When tetragonal C2NbV (I41/amd, no. 141) is calculated with DFT-r2SCAN, the mean atomic volume is 10.2 A^3/atom.

When EuNi2Ge2 (I4/mmm) is calculated with DFT-r2SCAN, the mean atomic volume is 16.9 A^3/atom.

We ran MACE-MPA-0 (machine-learned potential) on monoclinic AuLa2Zn (Pm, no. 6) (remark: doubtful) and found that its mean atomic volume is 27.7 A^3/atom.

We ran DFT-r2SCAN on orthorhombic AlN4Zr6 (Cmcm, no. 63) and found that its mean atomic volume is 14.4 A^3/atom.

We ran r2SCAN+U on trigonal AlCrCu2O4 (P-3m1, no. 164) and found that its mean atomic volume is 10.4 A^3/atom.

We ran DFT-r2SCAN on orthorhombic BiGaMg6 (Amm2, no. 38) and found that its mean atomic volume is 22.6 A^3/atom.

When trigonal Ca2F9HgK3 (P-3m1, no. 164) is calculated with DFT-r2SCAN, the mean atomic volume is 17.6 A^3/atom.

We ran AM05 on B1 AlN (at 5 GPa) and found that its mean atomic volume is 8.1 A^3/atom. In experiments on AlN (P63mc) at ambient pressure, the volume is 10.43 Å³/atom (diffraction).

We ran HSE06+D3 on SiBr4 (I-42m) (at 2 GPa) and found that its mean atomic volume is 29.9 A^3/atom. Measurements on SiBr4 (P21/c) at ambient pressure find a volume of 33.91 Å³/atom (147 K, diffraction).

When In2AsPS6 (Imm2) is calculated with DFT-PBEsol, the mean atomic volume is 23.3 A^3/atom.

When Sr2WAgO6 (C2/m) (+1.2% uniaxial strain along [001]) is calculated with PET-MAD-S 1.6 (machine-learned potential), the mean atomic volume is 13.7 A^3/atom.

We ran r2SCAN+rVV10 on monoclinic AsNaTe2 (C2/c, no. 15) and found that its mean atomic volume is 30.5 A^3/atom.